corundum-type In2O3 (space group R-3c), +1.5% shear strain between [1-100] and [0001] / DFT-r2SCAN / m_e*: 0.19 mₑ [measured: unstrained In2O3 (cubic, Ia-3): electron mass 0.3 m_e]
CaGe2 (space group Cmmm, No. 65) / PBE+D3 (remark: doubtful) / average v_F: 7.407 10⁵ m/s
AsBiSn4Te4 (space group R-3m, No. 166) / r²SCAN+rVV10 / volume: 31 Å³ per atom
alpha-F2Pb / DFT-HSE06 / computed E_g^dir: 5.87 eV / density ρ: 8.17 g/cc / E_compound − E_competing phases: 17 meV per atom [measured: density 8.445 g/cm³ (orthorhombic); F2Pb (Fm-3m): band gap 5.84 eV (298 K, reflectance)]